DFT results

With r²SCAN, we obtain for Sr replacing Hf in amorphous HfSiO₄ (mean across sites) (remark: the same calculation in HSE06 failed its lab check; a learned potential made the glass) a transition level above valence band (0/-1) of 1.05 eV, a transition level above valence band (-1/-2) of 0.96 eV and a transition level above valence band (0/-2) of 1.00 eV.
In experiments on unstrained ZrTe5 (orthorhombic Cmcm), the band gap is 0.01 eV (single crystal, 2 K, magneto-optical transmission). With revPBE0, we obtain for orthorhombic zirconium pentatelluride (space group Cmcm, orthorhombic) (uniaxial strain ∥ [001]: -0.75%) a computed band gap of 0.53 eV.